Simulation summary

- hexagonal CdTe, (10-10) in-plane biaxial strain of +0.8%: PBEsol V/N 34.1 Å³ per atom; vs lab value: unstrained CdTe (F-43m): volume = 34.01 Å³/atom (diffraction)
- CaAg (Cmcm): r²SCAN elastic constant C$_{11}$ 43.3 GPa, elastic constant C$_{12}$ 31.0 GPa, elastic constant C$_{13}$ 30.6 GPa, elastic constant C$_{22}$ 53.9 GPa, elastic constant C$_{23}$ 36.1 GPa, elastic constant C$_{33}$ 60.1 GPa